Computed values

* CaLa<sub>7</sub>Y<sub>4</sub> [No. 2]: DFT-r2SCAN calcium 3d density of states at the Fermi energy per eV per calcium atom 0.32, lanthanum 5d density of states at the Fermi energy per eV per lanthanum atom 0.93, lanthanum 4f density of states at the Fermi energy per eV per lanthanum atom 0.098, yttrium 4d density of states at the Fermi energy per eV per yttrium atom 0.94
* TaPt2 [Immm]: MACE-MPA-0 (machine-learned potential) (remark: doubtful: it relaxed to a cell whose proportions differ from the given one's by over 8%) volume per atom 16.3 Å³ per atom; vs measured: TaPt2 (Cmcm): volume = 15.90 Å³/atom (diffraction)
* KIr2B2 [I4/mmm]: r2SCAN+rVV10 net magnetization 0.00 μB per atom
* TiAgAl<sub>6</sub> [No. 187]: DFT-r2SCAN unscreened Drude ħω_p 5.31 eV, smallest principal value of unscreened ħω_p 4.22 eV, energy of the lowest plasmon mode 16.04 eV, negative of the ratio of the real to the imaginary part of the permittivity at 633 nm 0.13, solar absorptance of an opaque sample 32 %, VLT (10 nm film) 12 %
* Ba<sub>2</sub>NiHg [No. 160]: DFT-PBEsol (remark: without LO-TO splitting) top zone-centre optical mode 145 cm-1
* Suzuki-type Li<sub>6</sub>CoCl<sub>8</sub>: r2SCAN+U shifted to the HSE06 gap n(0) 1.72, electronic contribution to the dielectric constant 2.96, RI at 589 nm 1.74, Abbe no. 49, photon energy hν at the 1 per micron onset of direct absorption 5.06 eV, theoretical absorption onset energy minus bandgap 0.65 eV
* MoOCl<sub>2</sub> (molybdenum oxydichloride) [No. 71]: r2SCAN+rVV10 mass density 3.92 g/cm³, energy relative to the most stable decomposition products 32 meV/atom, energy of cohesion 4.41 eV/atom, DOS(E<sub>F</sub>) 0.11 per eV per atom; vs measured: MoOCl2 (monoclinic, C2/m): density = 3.9 g/cm³
* Ti<sub>10</sub>VBi<sub>5</sub>(101) surface [No. 97]: DFT-r2SCAN r²SCAN adsorption energy of H -0.98 eV
* CdZnS<sub>2</sub> [No. 122]: DFT-r2SCAN minimum Zn–S interatomic distance 2.34 Å, minimum Cd–S interatomic distance 2.54 Å
* NiAs-type chromium antimonide: DFT-r2SCAN bulk modulus 77 GPa
* KCa<sub>2</sub>NpBr<sub>8</sub> [No. 10]: r2SCAN+rVV10 net magnetization 0.00 μB per atom
* BeTe [F-43m], interstitial H: r2SCAN, against HSE06's band edges defect donor level below the conduction band edge 1.82 eV, acceptor transition level relative to the valence band maximum 0.87 eV, depth of the defect's deepest level from the nearer band edge 0.87 eV, defect formation energy of interstitial hydrogen in the +1 charge state for E<sub>F</sub> at the top of the valence band 1.55 eV
* Fe<sub>2</sub>CoAuN [No. 123]: DFT-r2SCAN EFG asymmetry (N) 0.00, highest NQR transition frequency for N 0.111 MHz
* La2Si2O7 [C2/m], (31-1) surface, ending in Si over LaO: DFT-r2SCAN outward displacement of the outermost Si atoms relative to the slab centre -1.09 Å
* Pd8AuSb2 [C2/m]: DFT-r2SCAN E<sub>form</sub> -0.30 eV/atom
* Tl<sub>6</sub>CdCl<sub>8</sub> [No. 225]: DFT-HSE06 theoretical bandgap energy 3.25 eV